Computed values

* tetragonal Zr₇Mo [P4/mmm], in the Ta₇Mo lattice: PBEsol (remark: doubtful) phonon resistivity ρ_ph perpendicular to c at room temperature 46.33 μΩ cm, phonon-limited electrical resistivity ρ_c at room temperature 54.99 μΩ cm, electron-phonon coupling constant λ 2.009, electronic mean free path at room temperature 1.218 nm
* tetragonal Sc₂As [P4/nmm]: r2SCAN phonon resistivity ρ_ph perpendicular to c at room temperature 30.52 μΩ cm, phonon-limited electrical resistivity ρ_c at room temperature 228.1 μΩ cm, electron-phonon coupling constant λ 0.311, electronic mean free path at room temperature 4.093 nm
* rhombohedral Sc₂SeS [R3̄m]: r2SCAN phonon resistivity ρ_ph perpendicular to c at room temperature 38.10 μΩ cm, phonon-limited electrical resistivity ρ_c at room temperature 99.56 μΩ cm, electron-phonon coupling constant λ 0.510, electronic mean free path at room temperature 3.804 nm
* hexagonal Pt₅In [P6̄2m]: r2SCAN phonon resistivity ρ_ph perpendicular to c at room temperature 22.95 μΩ cm, phonon-limited electrical resistivity ρ_c at room temperature 33.76 μΩ cm, electron-phonon coupling constant λ 0.541, electronic mean free path at room temperature 4.947 nm
* fcc Ir, -2.25% strain applied along the [111] axis: r2SCAN phonon resistivity ρ_ph perpendicular to c at room temperature 4.516 μΩ cm, phonon-limited electrical resistivity ρ_c at room temperature 4.583 μΩ cm, electron-phonon coupling constant λ 0.425, electronic mean free path at room temperature 8.770 nm; vs measured: unstrained Ir (Fm-3m): resistivity = 5.3 μΩ cm (298 K, near room temperature), resistivity = 4.71 μΩ cm (wrought metal); unstrained Ir (fcc, Fm-3m): electron–phonon coupling constant = 0.35
* rhombohedral CoPdO₂ [R3̄m], in the RhPdO₂ lattice: PBEsol phonon resistivity ρ_ph perpendicular to c at room temperature 11.49 μΩ cm, phonon-limited electrical resistivity ρ_c at room temperature 172.8 μΩ cm, electron-phonon coupling constant λ 0.114, electronic mean free path at room temperature 13.23 nm; vs measured: unstrained CoPdO2 (R-3m): resistivity = 1070 μΩ cm (single crystal, along c, 300 K); unstrained CoPdO2 (delafossite, R-3m): resistivity = 2.6 μΩ cm (in the basal plane, 300 K, transport)
* Pt2PdSn [P4/mmm]: r2SCAN phonon resistivity ρ_ph perpendicular to c at room temperature 31.66 μΩ cm, phonon-limited electrical resistivity ρ_c at room temperature 41.37 μΩ cm, electron-phonon coupling constant λ 0.177, electronic mean free path at room temperature 13.77 nm
* Si2CGe [P63mc], -0.75% biaxial strain in the (0001) plane: r2SCAN phonon resistivity ρ_ph perpendicular to c at room temperature 38.01 μΩ cm, phonon-limited electrical resistivity ρ_c at room temperature 93.42 μΩ cm, electron-phonon coupling constant λ 0.361, electronic mean free path at room temperature 7.668 nm
* TaRu3 [I4/mmm]: r2SCAN phonon resistivity ρ_ph perpendicular to c at room temperature 19.09 μΩ cm, phonon-limited electrical resistivity ρ_c at room temperature 17.43 μΩ cm, electron-phonon coupling constant λ 0.781, electronic mean free path at room temperature 3.723 nm
* SrPtSi3 [I4mm]: r2SCAN phonon resistivity ρ_ph perpendicular to c at room temperature 20.76 μΩ cm, phonon-limited electrical resistivity ρ_c at room temperature 30.45 μΩ cm, electron-phonon coupling constant λ 0.508, electronic mean free path at room temperature 7.666 nm
* trigonal Mg₃LaAl₈ [P3m1]: r2SCAN phonon resistivity ρ_ph perpendicular to c at room temperature 18.13 μΩ cm, phonon-limited electrical resistivity ρ_c at room temperature 38.65 μΩ cm, electron-phonon coupling constant λ 0.350, electronic mean free path at room temperature 9.329 nm
* tetragonal WMoSi₂ [P4mm]: r2SCAN phonon resistivity ρ_ph perpendicular to c at room temperature 18.38 μΩ cm, phonon-limited electrical resistivity ρ_c at room temperature 23.89 μΩ cm, electron-phonon coupling constant λ 0.255, electronic mean free path at room temperature 11.54 nm